r2SCAN+rVV10 run on CrO3 (C2/c) finished: distance to the next valence band = 0.00 eV
r2SCAN+rVV10 run on LaBiO2 (Cccm) finished: density = 7.53 g/cm³, energy above competing phases = 65 meV/atom, cohesive energy = 5.69 eV/atom, states at Fermi level = 0.13 per eV per atom
r2SCAN meta-GGA run on RuIr (P-6m2) finished: formation energy = -0.03 eV per atom
DFT (PBEsol) run on Sc2AlN3 (C2/m), +0.75% shear strain between [010] and [100] (remark: without LO-TO splitting) finished: highest zone-center phonon frequency = 737 cm⁻¹
DFT (PBEsol) run on ScTiO (P4/nmm) finished: lowest optical phonon at the zone centre (negative if imaginary) = 175.6 cm⁻¹
vdW-DF3-opt2 run on 1T-TiSe2 finished: density of states within about 0.4 eV of the Fermi level = 0.390 states/eV per atom
HSE06 hybrid DFT run on Ag3PS4 (Pmn21), -1% biaxial strain in the (100) plane finished: theoretical band gap = 2.37 eV [lab value: unstrained Ag3PS4 (Pmn21): band gap = 2.43 eV (powder, diffuse reflectance)]
MACE-MPA-0+D3(BJ) (machine-learned potential) run on ordered LaYO2I1.5Br0.5 (I4mm) (remark: without LO-TO splitting) finished: highest zone-center phonon frequency = 538 cm⁻¹
revTPSS run on F (I4/m) finished: theoretical band gap = 3.38 eV
HSE06 hybrid DFT run on CuGa2AsSe2 (I-4m2), gallium-on-copper antisite finished: transition level above valence band (+2/+1) = 0.85 eV, transition level below conduction band (+2/+1) = 0.03 eV, transition level above valence band (+1/0) = 0.89 eV, transition level below conduction band (+1/0) = 0.00 eV
r2SCAN meta-GGA run on Ca3Mg2In4 (C2/m) finished: interband ε2 (0.5 eV) = 33, interband ε2 (0.75 eV) = 28, interband ε2 (1 eV) = 32, interband ε2 (1.25 eV) = 35, interband ε2 (1.5 eV) = 42, interband ε2 (2 eV) = 22
r2SCAN meta-GGA run on Zr2FeAu (P4/mmm) finished: elastic constant (C11) = 176 GPa, elastic constant (C12) = 88.2 GPa, elastic constant (C13) = 113 GPa, elastic constant (C33) = 176 GPa, elastic constant (C44) = 21.4 GPa, elastic constant (C66) = 24.7 GPa
r2SCAN meta-GGA run on half-Heusler MnPtSn (F-43m), (100) surface, ending in half a plane of Pt over MnSn finished: work function = 4.49 eV
the RPA on the bulk modulus (on r2SCAN's orbitals) run on Cs2PbO3 (Cmcm) finished: bulk modulus by the RPA = 44 GPa
r2SCAN+rVV10 run on KBeScTe3 (Cmcm) finished: volume = 29.3 Å³ per atom
r2SCAN meta-GGA run on BaRhIn (Pnma) finished: field gradient Vzz (Ba) = 6.85 ×10²¹ V/m², field gradient's asymmetry (Ba) = 0.79, quadrupole coupling size (Ba) = 39.1 MHz, highest NQR line (Ba) = 21.5 MHz, field gradient Vzz (Rh) = -5.64 ×10²¹ V/m², field gradient's asymmetry (Rh) = 0.40
r2SCAN meta-GGA run on Ti5Nb2Co2Pd (P4/mbm) finished: nearest neighbours (Ti–Co) = 2.35 Å, nearest neighbours (Ti–Pd) = 2.68 Å, nearest neighbours (Nb–Co) = 2.85 Å
r2SCAN meta-GGA run on LaHfAu2Ga2 (P-6m2) finished: field gradient Vzz (La) = -6.98 ×10²¹ V/m², field gradient's asymmetry (La) = 0.00, quadrupole coupling size (La) = 34.8 MHz, highest NQR line (La) = 7.45 MHz, field gradient's asymmetry (Hf) = 0.00
r2SCAN meta-GGA run on Ti2InN(11-20) surface (R3m), 6.1 Å film finished: work function = 3.51 eV
PET-OMAD-S (machine-learned potential) run on BaNiSn3 (I4mm), -2% biaxial strain in the (001) plane finished: lowest optical phonon at the zone centre (negative if imaginary) = 73.18 cm⁻¹
r2SCAN+rVV10 run on Sc2Te3 (R-3c) finished: distance to the next valence band = 0.10 eV
r2SCAN meta-GGA run on BaTcO3 (Pm-3m) finished: volume = 13.1 Å³ per atom
HSE06+D3 run on chalcopyrite CuGaS2 (I-42d) finished: elastic constant C33 = 122 GPa, elastic constant C44 = 52.9 GPa, elastic constant C66 = 53.3 GPa
r2SCAN+U run on NiTi2O2(PO4)2 (P21/c) finished: elastic constant (C46) = -5.1 GPa